{"formula": "Ca2(O2)F2", "sg": "C2/m", "xc": "r2SCAN meta-GGA", "net magnetization [μB/atom]": 0.0}
{"formula": "KTl2NpF8", "sg": "I-4m2", "xc": "r2SCAN meta-GGA", "net magnetization [μB/atom]": 0.2}
{"formula": "L21 Co₂MnSn", "xc": "GGA-PBEsol", "net magnetization [μB/atom]": 1.3, "lab value": "saturation moment per atom = 1.27 μB (saturation magnetisation)"}
{"formula": "V8MoCr2", "sg": "C2/m", "xc": "r2SCAN meta-GGA", "net magnetization [μB/atom]": 0.0}
{"formula": "tetragonal LiYH₄", "sg": "I4₁/a", "xc": "r2SCAN meta-GGA", "net magnetization [μB/atom]": 0.0}
{"formula": "BaMoS3", "sg": "P-1", "xc": "r2SCAN meta-GGA", "net magnetization [μB/atom]": 0.0}
{"formula": "monoclinic V₂SiO₆", "sg": "C2/c", "xc": "r²SCAN+U", "net magnetization [μB/atom]": 0.0}
{"formula": "hexagonal Zr₄BeB₇", "sg": "P6̄m2", "xc": "r2SCAN meta-GGA", "net magnetization [μB/atom]": 0.0}
{"formula": "monoclinic Ti₂V₄C₃S₃", "sg": "C2/c", "xc": "r2SCAN meta-GGA", "net magnetization [μB/atom]": 0.0}
{"formula": "SrCN2", "sg": "Pa-3", "xc": "r²SCAN+rVV10", "net magnetization [μB/atom]": 0.0}
{"formula": "V3InSb5", "sg": "P6/mmm", "xc": "r²SCAN+rVV10", "net magnetization [μB/atom]": 0.1}
{"formula": "trigonal RbCrTeO₆", "sg": "P312", "case": "at 5 GPa", "xc": "DFT-LDA", "net magnetization [μB/atom]": 0.1}